hexagonal V3AsTe3 (space group P6_3/m, hexagonal), (10-10)-oriented surface, Te termination above V; r²SCAN; surface energy γ 0.61 J/m^2
MgPt2Si2 (space group P21/m), (100) surface; r²SCAN; surface energy γ 0.84 J/m^2
CaMg2In8 (space group C2/m); r²SCAN; Drude plasma frequency 5.94 eV; RMS Fermi velocity 9.05 ×10⁵ m/s; ρ_0λ product 13.7 ×10⁻¹⁶ Ω m²; smallest principal plasma frequency 5.64 eV; largest principal plasma frequency 6.25 eV; ρλ along the most favorable axis 13.0 ×10⁻¹⁶ Ω m²
tetragonal Sc2Hf2Sn2C (space group I4/mmm, tetragonal); r²SCAN; CIE 1976 lightness 75; a* -6; color parameter b* 4; CIELAB chroma 7
monoclinic Ag4GeTe4 (space group P2_1/c, monoclinic); r²SCAN; formation enthalpy -0.08 eV atom⁻¹
ZnInAlO4 (space group Cmcm), Mn on Zn's site, in the growth that favours it most; r2SCAN with HSE06 band edges (remark: further charges may be stable); E_f(q = +3, E_F = E_VBM) -1.89 eV; E_f(q = +2, E_F = E_VBM) -2.05 eV; E_f(q = +1, E_F = E_VBM) -1.55 eV
tetragonal ScHf2Al2 (space group P4/mbm, tetragonal); r²SCAN; electric field gradient V_zz at Sc 1.22 ×10²¹ V/m²; electric field gradient asymmetry η at the scandium nucleus 0.00; magnitude of e²qQ/h at the Sc site 6.49 MHz; highest-frequency Sc NQR line 1.39 MHz; electric field gradient V_zz at Hf -26.1 ×10²¹ V/m²; electric field gradient asymmetry η at the hafnium nucleus 0.40
orthorhombic Ta3Nb2Fe (space group Cmmm, orthorhombic), alternating spin-up and spin-down (110) planes; GGA-PBEsol; density of electronic states g(E) within roughly 0.4 eV on either side of the Fermi level 0.939 states/eV per atom; maximum local spin moment 0.483 μB; energy difference E − E(FM start) -3.27 meV per Fe atom
CaF2(110) deposited on Sc2Se3(001); r2SCAN+rVV10 with HSE06 band edges; valence band step from Sc2Se3 to CaF2 -5.19 eV; conduction band step from Sc2Se3 to CaF2 3.05 eV
trirutile Ta2VO6; r2SCAN+U+rVV10; atomic volume 11.5 A^3/atom [measured: volume = 11.05 Å³/atom (diffraction)]
trigonal NaGeAs (space group P3m1, trigonal); GGA-PBEsol; incompressibility 37 GPa
KYO2 (space group R-3m); r²SCAN; square root of the c-axis mean-square displacement (MSD) of K at 298 K 0.095 angstrom; 298 K rms displacement ⟨u_⊥c²⟩^(1/2) of potassium atoms 0.112 angstrom; square root of the c-axis mean-square displacement (MSD) of Y at 298 K 0.077 angstrom; 298 K rms displacement ⟨u_⊥c²⟩^(1/2) of yttrium atoms 0.061 angstrom; square root of the c-axis mean-square displacement (MSD) of O at 298 K 0.084 angstrom; 298 K rms displacement ⟨u_⊥c²⟩^(1/2) of oxygen atoms 0.078 angstrom
tetragonal Mg4NiBi2 (space group I4/mcm, tetragonal); r²SCAN; smallest nickel–nickel separation d_min 2.54 angstrom; shortest Mg–Ni bond length 2.65 angstrom; shortest Mg–Bi bond length 3.08 angstrom
rhombohedral Ti3Rh4Au (space group R-3m, rhombohedral); r²SCAN; R at λ = 450 nm 59 %; R at λ = 550 nm 53 %; R at λ = 633 nm 49 %; R at λ = 650 nm 49 %
rhombohedral Sr3MgZn8 (space group R3m, rhombohedral); r²SCAN; Zn 3d orbital occupancy per atom 10; band center ε_3d − E_F of occupied Zn states -7.35 eV
trigonal Ti8Au2C3N3 (space group P-3m1, trigonal); r²SCAN; ε′(633 nm) -0.88; Im(ε) at 633 nm 18